Simulation summary

compound	space group	case	functional	remark	result	experimental value
BaAu3Ga2	P6/mmm	on the lattice of BaPd3Ga2	DFT (LDA)	-	density of states within about 0.2 eV of the Fermi level 0.464 states/eV per atom	-
L12 Mn3Ge	Pm-3m	-	DFT-PBEsol	-	density of states within about 0.2 eV of the Fermi level 1.126 states/eV per atom; mean Fermi velocity 1.857 10⁵ m/s; spin polarisation near the Fermi level 63.15 %; largest spin moment on one atom 1.688 μB	ordered moment 0.87 μB (powder, for Mn, saturation magnetisation per Mn)
Ir8Si	I4/mmm	-	HSEsol	-	density of states within about 0.2 eV of the Fermi level 0.784 states/eV per atom	-
MnFe3Co2	Cmmm	(100) facet, 7.9 Å slab	SOGGA	-	density of states within about 0.2 eV of the Fermi level 1.021 states/eV per atom; spin polarisation near the Fermi level -31.27 %; largest spin moment on one atom 3.426 μB	-
Mg2CoZn3	R-3m	+3.6% shear strain between [11-20] and [1-100]	DFT-PBEsol	-	density of states within about 0.2 eV of the Fermi level 0.510 states/eV per atom; energy relative to the unstrained cell 3.315 meV/atom; shear stress 1.968 GPa	-
Mo3Rh	Pm-3n	-	WC+SOC	-	density of states within about 0.2 eV of the Fermi level 1.351 states/eV per atom	-
TiIr	P4/mmm	-	DFT (r2SCAN)	-	density of states within about 0.2 eV of the Fermi level 0.868 states/eV per atom; mean Fermi velocity 4.505 10⁵ m/s	-
Co3NiAl2	Cm	(100) biaxial strain, ε = -0.8%	hybrid DFT (HSE06)	-	density of states within about 0.2 eV of the Fermi level 0.255 states/eV per atom; spin polarisation near the Fermi level -11.79 %; largest spin moment on one atom 1.792 μB	-
Ag3Al	P63/mmc	-	hybrid DFT (HSE06)	-	density of states within about 0.2 eV of the Fermi level 0.290 states/eV per atom	-
Ba2MgCd4Al3	P-4m2	-	DFT (r2SCAN)	-	density of states within about 0.2 eV of the Fermi level 0.560 states/eV per atom	-
In4PSb3	R3m	-	r2SCAN+SOC	-	density of states within about 0.2 eV of the Fermi level 0.029 states/eV per atom	-
Y2LiSi2	P4/mbm	fixed Y2IrSi2 cell	DFT-PBEsol	doubtful	density of states within about 0.2 eV of the Fermi level 0.487 states/eV per atom	-